First-principles data

With DFT-r2SCAN, we obtain for O4SiZn2 phase II an energy above hull of 16 meV/atom, a cohesive energy of 4.96 eV/atom and a density of 4.67 g/cm³. In experiments on O4SiZn2 (willemite, R-3), the density is 4 g/cm³.
With r2SCAN shifted to the HSE06 gap, we obtain for Li3O8Sc3Tc (R-3m, rhombohedral) an onset of direct absorption at 1 per μm of 3.68 eV, a theoretical onset above band gap of 0.39 eV, an onset of direct absorption at 10 per μm of 3.79 eV, a direct absorption at 589 nm of 0.00 per μm and an efficiency of an ideal solar cell 0.5 μm thick by direct absorption of 0.6 %.
Calculations on holes in the valence band of CuIn3Sb2Te2 (P-4m2, tetragonal) with r2SCAN + SOC (remark: The undoped crystal's own electrons and holes change the coefficient by 10 μV/K or more up to 10¹⁹ per cm³ at 300 K, up to 10¹⁹ at 600 K and up to 10²⁰ at 900 K, and the second set's often at heavier doping and lower temperature too. Those values, of which some even have their sign reversed, hang on the gap, and on giving electrons and holes the same relaxation time. r2SCAN usually makes a gap too narrow) yield a highest power factor over relaxation time (300 K) of 4.4 ×10¹⁰ W/(m K² s), a highest power factor over relaxation time (600 K) of 12 ×10¹⁰ W/(m K² s) and a highest power factor over relaxation time (900 K) of 19 ×10¹⁰ W/(m K² s).
With r2SCAN+U, we obtain for CoFrO4P (Pna21, orthorhombic) a Curie Weiss temperature of -7.7 K.
Calculations on ScY5 (Cmmm, orthorhombic) with DFT-r2SCAN yield a magnetic moment of 0.22 μB/atom.
Calculations on BaPZn(010) (C2/m, monoclinic) (film thickness 12.5 Å) with HSEsol+SOC yield a theoretical band gap of 0.35 eV.
With DFT-r2SCAN, we obtain for AlO6Y3 (Cmc21, orthorhombic) a strongest infrared line of 401 cm-1, a strongest infrared line's intensity of 725 km/mol, a total infrared intensity of 7845 km/mol and a highest polar longitudinal frequency of 800 cm-1.
With r2SCAN+rVV10, we obtain for AcAgPbS3 (P21/m, monoclinic) a formation energy of -1.28 eV/atom.
Calculations on CoHfZr2 (Pnma, orthorhombic) with DFT-r2SCAN yield a states at the Fermi level of 1.20 per eV per atom.
Calculations on Au6InY2 (C2/m, monoclinic) with DFT-r2SCAN yield a formation energy of -0.66 eV/atom.
With DFT (LDA), we obtain for Rb2SSb2Te3 (P1, triclinic) (remark: doubtful) a hole mass (harmonic mean over directions) of 0.950 m_e.
Calculations on CaRb2SnTe4 (I-42m, tetragonal) with r2SCAN+rVV10 yield a formation energy of -1.09 eV/atom.
With r2SCAN + SOC, we obtain for K2Sn2O3 (I213) a undoped conductivity over relaxation time (900 K) of 0.00087 ×10¹⁸ per Ω m s.
Calculations on LiSr2ReO6 (I4/m) with DFT-r2SCAN yield a shear modulus of 40.4 GPa, a Young's modulus of 107 GPa, a Poisson ratio of 0.32, a density of 6.33 g/cm³, a hydrostatic bulk modulus of 98.7 GPa and a universal anisotropy index of 0.47.
Calculations on InS6Y3 (Pnnm, orthorhombic) (evaluated at temperature T = 600 K) with DFT-r2SCAN yield a lattice thermal conductivity within one 100 nm grain (a) of 0.70 W/(m K), a lattice thermal conductivity within one 100 nm grain (b) of 0.75 W/(m K) and a lattice thermal conductivity within one 100 nm grain (c) of 1.3 W/(m K).
With DFT-r2SCAN, we obtain for Ir8Ni(411) (I4/mmm, tetragonal) (nonmagnetic calculation) a work function of 5.38 eV.
With DFT-r2SCAN, we obtain for Hf2AlN MAX phase (P63/mmc) a resistivity at 300 K of 18.0 μΩ cm.
Calculations on Co3Ga2Mn3 (P-4m2, tetragonal) with r2SCAN, with independent particles yield a film's extinction coefficient k at 365 nm of 3.03 and a film's refractive index n at 365 nm of 2.40.
With r2SCAN+U, we obtain for CoO7P2Zn (P21/c, monoclinic) a bulk over shear modulus of 2.34, a longitudinal sound speed of 7.06 km/s, a transverse sound speed of 3.68 km/s, a mean sound speed of 4.12 km/s, a Debye temperature of 551 K and a minimum lattice thermal conductivity of 1.6 W/(m K).
With DFT-r2SCAN, we obtain for Li4RhIn (P21/m) a volume of 15.4 Å³/atom.
With DFT-HSE06, we obtain for CaWN3 (C2/m) a theoretical band gap of 1.44 eV.
With DFT-HSE06, we obtain for LiAg2MnCl6 (P1) a theoretical band gap of 0.92 eV.
Calculations on Pd5TaZn (P4/mmm, tetragonal) with DFT-r2SCAN yield a shear modulus of 75.9 GPa, a Young's modulus of 198 GPa, a Poisson ratio of 0.31, a density of 11.8 g/cm³, a hydrostatic bulk modulus of 170 GPa and a universal anisotropy index of 0.46.
Calculations on a Pb substitutional on Sb (Pb_{Sb}) in P3Pd4SbSr2 (P-4m2, tetragonal) (on 1 of 4 sublattice sites) with HISS yield a density of states within about 0.4 eV of the Fermi level of 0.378 states/eV per atom.
With r2SCAN+U, we obtain for Gd2Mo2O7 (I41/a, tetragonal) a volume of 12.7 Å³/atom.
Calculations on Cs2HfPu2Se6 (C2/m, monoclinic) with r2SCAN+rVV10 yield a magnetisation of 0.31 T.
Calculations on FeNi7 (Fm-3m, cubic) (with the lattice vectors of FePd7) with DFT-HSE06 yield a lowest optical phonon at the zone centre (negative if imaginary) of 77.43 cm⁻¹.
Calculations on La3LuSe6 (Pnnm, orthorhombic) (geometry from r2SCAN plus rVV10 nonlocal correlation) with G0W0 and the Wannier-Mott model, for the lowest exciton, which may be dark or indirect (remark: with the binding by the Wannier–Mott model) yield a theoretical optical gap of 1.34 eV. Measurements on it find a band gap of 1.26 eV (powder, diffuse reflectance).
Calculations on CaRh4In8 (I4/mmm) with DFT-r2SCAN yield a resistivity times mean free path along worst axis of 23.0 ×10⁻¹⁶ Ω m².
With DFT-r2SCAN, we obtain for Pb2OClF (Cmme) (at 300 K) a frequency below which heat is carried (50%) of 38 cm-1 and a frequency below which heat is carried (90%) of 254 cm-1.
With DFT-r2SCAN, we obtain for PdRh2Si2 (P4/mbm, tetragonal) an interband ε2 (0.5 eV) of 60, an interband ε2 (0.75 eV) of 34, an interband ε2 (1 eV) of 27, an interband ε2 (1.25 eV) of 25, an interband ε2 (1.5 eV) of 22 and an interband ε2 (2 eV) of 8.9.
Calculations on K2MnPo2 (Ibam) with r2SCAN+rVV10 yield a formation energy of -0.87 eV/atom.